{"formula": "CaMgO₂ (calcium magnesium dioxide)", "sg": "Pnma, no. 62", "case": "holes", "xc": "r2SCAN + spin-orbit coupling", "absolute Seebeck coefficient S(T = 900 K) at doping level N = 1e+18 cm⁻³ [μV/K]": 800, "absolute Seebeck coefficient S(T = 900 K) at doping level N = 1e+19 cm⁻³ [μV/K]": 601, "absolute Seebeck coefficient S(T = 900 K) at doping level N = 1e+20 cm⁻³ [μV/K]": 403, "absolute Seebeck coefficient S(T = 900 K) at doping level N = 1e+21 cm⁻³ [μV/K]": 207}
{"formula": "Ca₂SiS₄ (calcium thiosilicate)", "sg": "Pnma, no. 62", "case": "free carriers (electrons)", "xc": "HSE06 + spin-orbit coupling", "absolute Seebeck coefficient S(T = 300 K) at doping level N = 1e+18 cm⁻³ [μV/K]": -571, "absolute Seebeck coefficient S(T = 300 K) at doping level N = 1e+19 cm⁻³ [μV/K]": -373, "absolute Seebeck coefficient S(T = 300 K) at doping level N = 1e+20 cm⁻³ [μV/K]": -179, "absolute Seebeck coefficient S(T = 300 K) at doping level N = 1e+21 cm⁻³ [μV/K]": -37}
{"formula": "Rb₂MoBrCl₆", "sg": "P1, no. 1", "xc": "r2SCAN+U+rVV10", "electron band mass [m0]": 14.00}
{"formula": "Ni₂RhCu", "sg": "P4/mmm, no. 123", "xc": "DFT (r2SCAN)", "remark": "metallic, and in good metals electrons carry most of the heat", "B/G": 2.16, "speed of longitudinal sound waves [km/s]": 5.80, "shear wave velocity [km/s]": 3.10, "mean acoustic wave velocity [km/s]": 3.47, "θ_D [K]": 455, "κ_min [W m-1 K-1]": 1.3}
{"formula": "RbCuPtCl₆", "sg": "P312, no. 149", "xc": "hybrid DFT (HSE06)", "computed energy band gap [eV]": 1.43}
{"formula": "Nd₂NCl₃", "sg": "Pbcn, no. 60", "xc": "r2SCAN shifted to the HSE06 gap", "refractive index along the a axis at 589 nm": 2.06, "RI at 589 nm (along b)": 2.05, "c-axis refractive index at 589 nm": 2.12}
{"formula": "CrPd₄PtP", "sg": "P4/mmm, no. 123", "xc": "DFT (r2SCAN)", "normalized volume derivative of the magnetic moment, (V/M)(dM/dV)": 0.43, "B [GPa]": 184}
{"formula": "KCuPdO₂", "sg": "Imma, no. 74", "xc": "DFT (r2SCAN)", "electron effective mass m_n* (density of states) [m0]": 7.7, "effective DOS N_c (T = 300 K) [cm⁻³]": 5.4e+20, "energy separation between the two lowest conduction bands [eV]": 0.00, "hole effective mass m_h* [m0]": 1.4, "m_dh* [m0]": 1.8, "VB effective density of states at 300 K [cm⁻³]": 5.9e+19}
{"formula": "YAlSi", "sg": "Cmcm, no. 63", "xc": "DFT (r2SCAN)", "computed energy band gap [eV]": 0.00}
{"formula": "Co₅Al₄Ge", "sg": "P4/mmm, no. 123", "case": "+1% uniaxial deformation along [001]", "xc": "DFT (r2SCAN)", "average lateral strain [%]": -0.324}
{"formula": "Au₄In₂SnSb", "sg": "Fmmm, no. 69", "xc": "DFT (r2SCAN)", "electric field gradient (EFG) V_zz at antimony nuclei [×10²¹ V/m²]": 2.66, "Sb quadrupolar asymmetry parameter η_Q": 0.67, "modulus of the antimony nuclear quadrupole coupling e²Qq/h [MHz]": 34.9, "highest-frequency Sb NQR line [MHz]": 9.76}
{"formula": "Cs2NaBiCl6", "sg": "Fm-3m", "case": "O substituting for Cl, 1 in 18", "xc": "hybrid DFT (HSE06)", "computed largest gap near E_F [eV]": 3.070, "computed E_gap (HOMO-LUMO) [eV]": 1.235, "M_tot per cell [μB]": 1, "largest local magnetic moment (spin contribution) [μB]": 0.384, "experiment": "undoped Cs2NaBiCl6 (Fm-3m): optical gap 3.42 eV (UV-vis absorption)"}
{"formula": "IrBi₂", "sg": "C2/m, no. 12", "xc": "r2SCAN+rVV10", "layer strain upon isolation from the bulk [%]": -1.0, "layer-to-layer distance in the crystal [Å]": 6.27, "closest atomic contact between neighboring layers [Å]": 3.54}
{"formula": "ordered Cd₀.₅Zn₀.₅Se", "sg": "R3m, no. 160", "case": "-1% (0001) biaxial strain", "xc": "DFT (r2SCAN)", "cell volume per atom [A^3/atom]": 25.4}
{"formula": "Mn3FeN4", "sg": "I-42m", "xc": "DFT (r2SCAN)", "Mn 3d PDOS at E_F (states/eV/Mn atom)": 0.24, "Fe 3d PDOS at E_F (states/eV/Fe atom)": 0.22, "N 2p PDOS at E_F (states/eV/N atom)": 0.14}
{"formula": "ordered Sn₀.₂Si₀.₄Ge₀.₄", "sg": "Cm, no. 8", "case": "at p = 0.5 GPa", "xc": "PET-OMAD-S (machine-learned potential)", "min. optical phonon freq. at Γ (imag. as negative) [cm⁻¹]": 48.99}